{"formula": "Cu2AlBS4", "sg": "I-4", "xc": "r2SCAN", "constant-volume heat capacity (Cv, 50 K) [J/(mol K)]": 33.6, "constant-volume heat capacity (Cv, 100 K) [J/(mol K)]": 78.4, "constant-volume heat capacity (Cv, 200 K) [J/(mol K)]": 136.8, "constant-volume heat capacity (Cv, 298 K) [J/(mol K)]": 164.0, "constant-volume heat capacity (Cv, 600 K) [J/(mol K)]": 188.8, "constant-volume heat capacity (Cv, 1000 K) [J/(mol K)]": 196.0}
{"formula": "manganese platinum oxide (MnPt3O6)", "sg": "Cmmm", "xc": "r2SCAN+U", "constant-volume heat capacity (Cv, 50 K) [J/(mol K)]": 28, "constant-volume heat capacity (Cv, 100 K) [J/(mol K)]": 74, "constant-volume heat capacity (Cv, 200 K) [J/(mol K)]": 141, "constant-volume heat capacity (Cv, 298 K) [J/(mol K)]": 183, "constant-volume heat capacity (Cv, 600 K) [J/(mol K)]": 228, "constant-volume heat capacity (Cv, 1000 K) [J/(mol K)]": 241}
{"formula": "orthorhombic CuTa2O6", "sg": "Pmmm", "xc": "r2SCAN", "constant-volume heat capacity (Cv, 50 K) [J/(mol K)]": 26.1, "constant-volume heat capacity (Cv, 100 K) [J/(mol K)]": 70.2, "constant-volume heat capacity (Cv, 200 K) [J/(mol K)]": 135.9, "constant-volume heat capacity (Cv, 298 K) [J/(mol K)]": 171.0, "constant-volume heat capacity (Cv, 600 K) [J/(mol K)]": 207.9, "constant-volume heat capacity (Cv, 1000 K) [J/(mol K)]": 217.8}
{"formula": "scandium tin niobium oxide (ScSnNbO6)", "sg": "P4_2nm", "xc": "r2SCAN", "constant-volume heat capacity (Cv, 50 K) [J/(mol K)]": 18.0, "constant-volume heat capacity (Cv, 100 K) [J/(mol K)]": 61.2, "constant-volume heat capacity (Cv, 200 K) [J/(mol K)]": 131.4, "constant-volume heat capacity (Cv, 298 K) [J/(mol K)]": 169.2, "constant-volume heat capacity (Cv, 600 K) [J/(mol K)]": 207.0, "constant-volume heat capacity (Cv, 1000 K) [J/(mol K)]": 217.8}
{"formula": "TbAl3(BO3)4", "sg": "R32", "xc": "r2SCAN", "constant-volume heat capacity (Cv, 50 K) [J/(mol K)]": 22, "constant-volume heat capacity (Cv, 100 K) [J/(mol K)]": 80, "constant-volume heat capacity (Cv, 200 K) [J/(mol K)]": 206, "constant-volume heat capacity (Cv, 298 K) [J/(mol K)]": 290, "constant-volume heat capacity (Cv, 600 K) [J/(mol K)]": 412, "constant-volume heat capacity (Cv, 1000 K) [J/(mol K)]": 462}
{"formula": "Zr-Fe-Pt-Bi compound Zr2FePtBi2", "sg": "I-42d", "xc": "r2SCAN", "constant-volume heat capacity (Cv, 50 K) [J/(mol K)]": 50.4, "constant-volume heat capacity (Cv, 100 K) [J/(mol K)]": 103.2, "constant-volume heat capacity (Cv, 200 K) [J/(mol K)]": 135.0, "constant-volume heat capacity (Cv, 298 K) [J/(mol K)]": 142.8, "constant-volume heat capacity (Cv, 600 K) [J/(mol K)]": 147.6, "constant-volume heat capacity (Cv, 1000 K) [J/(mol K)]": 148.8}
{"formula": "Cu4In3AlSe8", "sg": "P1", "xc": "r2SCAN", "constant-volume heat capacity (Cv, 50 K) [J/(mol K)]": 149, "constant-volume heat capacity (Cv, 100 K) [J/(mol K)]": 274, "constant-volume heat capacity (Cv, 200 K) [J/(mol K)]": 357, "constant-volume heat capacity (Cv, 298 K) [J/(mol K)]": 379, "constant-volume heat capacity (Cv, 600 K) [J/(mol K)]": 394, "constant-volume heat capacity (Cv, 1000 K) [J/(mol K)]": 397}
{"formula": "ordered MgTe0.5Se0.5", "sg": "R3m", "xc": "r2SCAN+rVV10", "constant-volume heat capacity (Cv, 50 K) [J/(mol K)]": 16.4, "constant-volume heat capacity (Cv, 100 K) [J/(mol K)]": 30.2, "constant-volume heat capacity (Cv, 200 K) [J/(mol K)]": 42.6, "constant-volume heat capacity (Cv, 298 K) [J/(mol K)]": 46.4, "constant-volume heat capacity (Cv, 600 K) [J/(mol K)]": 49.0, "constant-volume heat capacity (Cv, 1000 K) [J/(mol K)]": 49.6}
{"formula": "PdGeO4", "sg": "C2/m", "xc": "r2SCAN+rVV10", "constant-volume heat capacity (Cv, 50 K) [J/(mol K)]": 10.2, "constant-volume heat capacity (Cv, 100 K) [J/(mol K)]": 29.4, "constant-volume heat capacity (Cv, 200 K) [J/(mol K)]": 73.2, "constant-volume heat capacity (Cv, 298 K) [J/(mol K)]": 103.2, "constant-volume heat capacity (Cv, 600 K) [J/(mol K)]": 135.0, "constant-volume heat capacity (Cv, 1000 K) [J/(mol K)]": 144.0}
{"formula": "scandium cobalt germanide (Sc4Co7Ge6)", "sg": "Im-3m", "xc": "r2SCAN", "constant-volume heat capacity (Cv, 50 K) [J/(mol K)]": 66, "constant-volume heat capacity (Cv, 100 K) [J/(mol K)]": 219, "constant-volume heat capacity (Cv, 200 K) [J/(mol K)]": 352, "constant-volume heat capacity (Cv, 298 K) [J/(mol K)]": 389, "constant-volume heat capacity (Cv, 600 K) [J/(mol K)]": 415, "constant-volume heat capacity (Cv, 1000 K) [J/(mol K)]": 420}
{"formula": "BiN2F5", "sg": "Immm", "xc": "r2SCAN+rVV10", "constant-volume heat capacity (Cv, 50 K) [J/(mol K)]": 68.8, "constant-volume heat capacity (Cv, 100 K) [J/(mol K)]": 114.4, "constant-volume heat capacity (Cv, 200 K) [J/(mol K)]": 150.4, "constant-volume heat capacity (Cv, 298 K) [J/(mol K)]": 167.2, "constant-volume heat capacity (Cv, 600 K) [J/(mol K)]": 184.8, "constant-volume heat capacity (Cv, 1000 K) [J/(mol K)]": 192.0}
{"formula": "bismuth magnesium hafnium oxide (Bi2MgHfO6)", "sg": "R3", "xc": "r2SCAN", "constant-volume heat capacity (Cv, 50 K) [J/(mol K)]": 46, "constant-volume heat capacity (Cv, 100 K) [J/(mol K)]": 96, "constant-volume heat capacity (Cv, 200 K) [J/(mol K)]": 169, "constant-volume heat capacity (Cv, 298 K) [J/(mol K)]": 204, "constant-volume heat capacity (Cv, 600 K) [J/(mol K)]": 236, "constant-volume heat capacity (Cv, 1000 K) [J/(mol K)]": 244}
{"formula": "Co4B6O13", "sg": "I-43m", "xc": "r2SCAN+U", "constant-volume heat capacity (Cv, 50 K) [J/(mol K)]": 25, "constant-volume heat capacity (Cv, 100 K) [J/(mol K)]": 97, "constant-volume heat capacity (Cv, 200 K) [J/(mol K)]": 221, "constant-volume heat capacity (Cv, 298 K) [J/(mol K)]": 317, "constant-volume heat capacity (Cv, 600 K) [J/(mol K)]": 474, "constant-volume heat capacity (Cv, 1000 K) [J/(mol K)]": 531}
{"formula": "MgScGaO4", "sg": "Imma", "xc": "r2SCAN", "constant-volume heat capacity (Cv, 50 K) [J/(mol K)]": 8.4, "constant-volume heat capacity (Cv, 100 K) [J/(mol K)]": 37.8, "constant-volume heat capacity (Cv, 200 K) [J/(mol K)]": 96.6, "constant-volume heat capacity (Cv, 298 K) [J/(mol K)]": 129.5, "constant-volume heat capacity (Cv, 600 K) [J/(mol K)]": 161.0, "constant-volume heat capacity (Cv, 1000 K) [J/(mol K)]": 169.4}
{"formula": "hafnium silicide (Hf5Si3)", "sg": "P6_3/mcm", "xc": "r2SCAN", "constant-volume heat capacity (Cv, 50 K) [J/(mol K)]": 54.4, "constant-volume heat capacity (Cv, 100 K) [J/(mol K)]": 115.2, "constant-volume heat capacity (Cv, 200 K) [J/(mol K)]": 165.6, "constant-volume heat capacity (Cv, 298 K) [J/(mol K)]": 182.4, "constant-volume heat capacity (Cv, 600 K) [J/(mol K)]": 195.2, "constant-volume heat capacity (Cv, 1000 K) [J/(mol K)]": 197.6}
{"formula": "zinc chloride (ZnCl2)", "sg": "I-42d", "xc": "r2SCAN+rVV10", "constant-volume heat capacity (Cv, 50 K) [J/(mol K)]": 26.7, "constant-volume heat capacity (Cv, 100 K) [J/(mol K)]": 46.2, "constant-volume heat capacity (Cv, 200 K) [J/(mol K)]": 63.9, "constant-volume heat capacity (Cv, 298 K) [J/(mol K)]": 69.3, "constant-volume heat capacity (Cv, 600 K) [J/(mol K)]": 73.5, "constant-volume heat capacity (Cv, 1000 K) [J/(mol K)]": 74.4, "measured": "ZnCl2 (phase not stated): heat capacity = 71.4 J/(mol K) (273 to 373 K, mean over temperature range)"}
{"formula": "Sc3SiSe2", "sg": "C2/c", "xc": "r2SCAN", "constant-volume heat capacity (Cv, 50 K) [J/(mol K)]": 30.0, "constant-volume heat capacity (Cv, 100 K) [J/(mol K)]": 82.8, "constant-volume heat capacity (Cv, 200 K) [J/(mol K)]": 125.4, "constant-volume heat capacity (Cv, 298 K) [J/(mol K)]": 138.0, "constant-volume heat capacity (Cv, 600 K) [J/(mol K)]": 146.4, "constant-volume heat capacity (Cv, 1000 K) [J/(mol K)]": 148.8}
{"formula": "ScAlIrO6", "sg": "P-31c", "xc": "r2SCAN", "constant-volume heat capacity (Cv, 50 K) [J/(mol K)]": 14.4, "constant-volume heat capacity (Cv, 100 K) [J/(mol K)]": 48.6, "constant-volume heat capacity (Cv, 200 K) [J/(mol K)]": 117.9, "constant-volume heat capacity (Cv, 298 K) [J/(mol K)]": 160.2, "constant-volume heat capacity (Cv, 600 K) [J/(mol K)]": 204.3, "constant-volume heat capacity (Cv, 1000 K) [J/(mol K)]": 216.9}
{"formula": "zinc rhodium telluride (ZnRh2Te4)", "sg": "Fd-3m", "xc": "r2SCAN+rVV10", "constant-volume heat capacity (Cv, 50 K) [J/(mol K)]": 57.4, "constant-volume heat capacity (Cv, 100 K) [J/(mol K)]": 121.1, "constant-volume heat capacity (Cv, 200 K) [J/(mol K)]": 158.2, "constant-volume heat capacity (Cv, 298 K) [J/(mol K)]": 166.6, "constant-volume heat capacity (Cv, 600 K) [J/(mol K)]": 172.9, "constant-volume heat capacity (Cv, 1000 K) [J/(mol K)]": 173.6}
{"formula": "Bi2TeSe2", "sg": "R3m", "xc": "r2SCAN+rVV10", "constant-volume heat capacity (Cv, 50 K) [J/(mol K)]": 71.0, "constant-volume heat capacity (Cv, 100 K) [J/(mol K)]": 105.5, "constant-volume heat capacity (Cv, 200 K) [J/(mol K)]": 119.5, "constant-volume heat capacity (Cv, 298 K) [J/(mol K)]": 122.0, "constant-volume heat capacity (Cv, 600 K) [J/(mol K)]": 124.0, "constant-volume heat capacity (Cv, 1000 K) [J/(mol K)]": 124.5}
{"formula": "FeVAsO6", "sg": "P42nm", "xc": "r2SCAN+U", "constant-volume heat capacity (Cv, 50 K) [J/(mol K)]": 10.8, "constant-volume heat capacity (Cv, 100 K) [J/(mol K)]": 46.8, "constant-volume heat capacity (Cv, 200 K) [J/(mol K)]": 117.9, "constant-volume heat capacity (Cv, 298 K) [J/(mol K)]": 159.3, "constant-volume heat capacity (Cv, 600 K) [J/(mol K)]": 204.3, "constant-volume heat capacity (Cv, 1000 K) [J/(mol K)]": 216.9}
{"formula": "ZnMn(CO3)2", "sg": "R-3", "xc": "r2SCAN+U", "constant-volume heat capacity (Cv, 50 K) [J/(mol K)]": 22, "constant-volume heat capacity (Cv, 100 K) [J/(mol K)]": 71, "constant-volume heat capacity (Cv, 200 K) [J/(mol K)]": 126, "constant-volume heat capacity (Cv, 298 K) [J/(mol K)]": 156, "constant-volume heat capacity (Cv, 600 K) [J/(mol K)]": 206, "constant-volume heat capacity (Cv, 1000 K) [J/(mol K)]": 230}
{"formula": "WMoSe2S2", "sg": "P3m1", "xc": "r2SCAN+rVV10", "constant-volume heat capacity (Cv, 50 K) [J/(mol K)]": 23.4, "constant-volume heat capacity (Cv, 100 K) [J/(mol K)]": 66.0, "constant-volume heat capacity (Cv, 200 K) [J/(mol K)]": 114.6, "constant-volume heat capacity (Cv, 298 K) [J/(mol K)]": 132.0, "constant-volume heat capacity (Cv, 600 K) [J/(mol K)]": 144.6, "constant-volume heat capacity (Cv, 1000 K) [J/(mol K)]": 148.2}
{"formula": "strontium iron iridium oxide (SrFeIrO5)", "sg": "P-1", "xc": "r2SCAN+U", "constant-volume heat capacity (Cv, 50 K) [J/(mol K)]": 26.4, "constant-volume heat capacity (Cv, 100 K) [J/(mol K)]": 67.2, "constant-volume heat capacity (Cv, 200 K) [J/(mol K)]": 124.0, "constant-volume heat capacity (Cv, 298 K) [J/(mol K)]": 154.4, "constant-volume heat capacity (Cv, 600 K) [J/(mol K)]": 185.6, "constant-volume heat capacity (Cv, 1000 K) [J/(mol K)]": 194.4}
{"formula": "aluminum tantalum oxide (AlTaO4)", "sg": "C2/m", "xc": "r2SCAN", "constant-volume heat capacity (Cv, 50 K) [J/(mol K)]": 10.2, "constant-volume heat capacity (Cv, 100 K) [J/(mol K)]": 34.8, "constant-volume heat capacity (Cv, 200 K) [J/(mol K)]": 78.6, "constant-volume heat capacity (Cv, 298 K) [J/(mol K)]": 104.4, "constant-volume heat capacity (Cv, 600 K) [J/(mol K)]": 134.4, "constant-volume heat capacity (Cv, 1000 K) [J/(mol K)]": 143.4, "measured": "heat capacity = 97.08 J/(mol K) (polycrystal, 273 K, DSC)"}
{"formula": "Ca2Mn(PO4)2·2H2O", "sg": "P-1", "xc": "r2SCAN+U", "constant-volume heat capacity (Cv, 50 K) [J/(mol K)]": 34, "constant-volume heat capacity (Cv, 100 K) [J/(mol K)]": 114, "constant-volume heat capacity (Cv, 200 K) [J/(mol K)]": 218, "constant-volume heat capacity (Cv, 298 K) [J/(mol K)]": 281, "constant-volume heat capacity (Cv, 600 K) [J/(mol K)]": 374, "constant-volume heat capacity (Cv, 1000 K) [J/(mol K)]": 420}
{"formula": "Ti3SeCl7", "sg": "P3", "xc": "r2SCAN+U+rVV10", "constant-volume heat capacity (Cv, 50 K) [J/(mol K)]": 66, "constant-volume heat capacity (Cv, 100 K) [J/(mol K)]": 154, "constant-volume heat capacity (Cv, 200 K) [J/(mol K)]": 230, "constant-volume heat capacity (Cv, 298 K) [J/(mol K)]": 252, "constant-volume heat capacity (Cv, 600 K) [J/(mol K)]": 268, "constant-volume heat capacity (Cv, 1000 K) [J/(mol K)]": 273}
{"formula": "Ag2PdPt3S8", "sg": "P2/m", "xc": "r2SCAN", "constant-volume heat capacity (Cv, 50 K) [J/(mol K)]": 83, "constant-volume heat capacity (Cv, 100 K) [J/(mol K)]": 171, "constant-volume heat capacity (Cv, 200 K) [J/(mol K)]": 276, "constant-volume heat capacity (Cv, 298 K) [J/(mol K)]": 312, "constant-volume heat capacity (Cv, 600 K) [J/(mol K)]": 339, "constant-volume heat capacity (Cv, 1000 K) [J/(mol K)]": 346}
{"formula": "hexagonal antiperovskite Ba3BiN", "xc": "r2SCAN+rVV10", "constant-volume heat capacity (Cv, 50 K) [J/(mol K)]": 70.0, "constant-volume heat capacity (Cv, 100 K) [J/(mol K)]": 97.0, "constant-volume heat capacity (Cv, 200 K) [J/(mol K)]": 114.0, "constant-volume heat capacity (Cv, 298 K) [J/(mol K)]": 119.5, "constant-volume heat capacity (Cv, 600 K) [J/(mol K)]": 123.5, "constant-volume heat capacity (Cv, 1000 K) [J/(mol K)]": 124.0}
{"formula": "bismuth copper sulfide (BiCu3S4)", "sg": "I-42m", "xc": "r2SCAN", "constant-volume heat capacity (Cv, 50 K) [J/(mol K)]": 63.2, "constant-volume heat capacity (Cv, 100 K) [J/(mol K)]": 120.0, "constant-volume heat capacity (Cv, 200 K) [J/(mol K)]": 170.4, "constant-volume heat capacity (Cv, 298 K) [J/(mol K)]": 185.6, "constant-volume heat capacity (Cv, 600 K) [J/(mol K)]": 196.0, "constant-volume heat capacity (Cv, 1000 K) [J/(mol K)]": 198.4}
{"formula": "sodium strontium vanadium oxide (Na2SrV4O12)", "sg": "P4/nbm", "xc": "r2SCAN", "constant-volume heat capacity (Cv, 50 K) [J/(mol K)]": 70, "constant-volume heat capacity (Cv, 100 K) [J/(mol K)]": 177, "constant-volume heat capacity (Cv, 200 K) [J/(mol K)]": 293, "constant-volume heat capacity (Cv, 298 K) [J/(mol K)]": 353, "constant-volume heat capacity (Cv, 600 K) [J/(mol K)]": 429, "constant-volume heat capacity (Cv, 1000 K) [J/(mol K)]": 456}
{"formula": "K3NpO4(O2)", "sg": "P21/c", "xc": "r2SCAN", "constant-volume heat capacity (Cv, 50 K) [J/(mol K)]": 58, "constant-volume heat capacity (Cv, 100 K) [J/(mol K)]": 120, "constant-volume heat capacity (Cv, 200 K) [J/(mol K)]": 181, "constant-volume heat capacity (Cv, 298 K) [J/(mol K)]": 208, "constant-volume heat capacity (Cv, 600 K) [J/(mol K)]": 236, "constant-volume heat capacity (Cv, 1000 K) [J/(mol K)]": 244}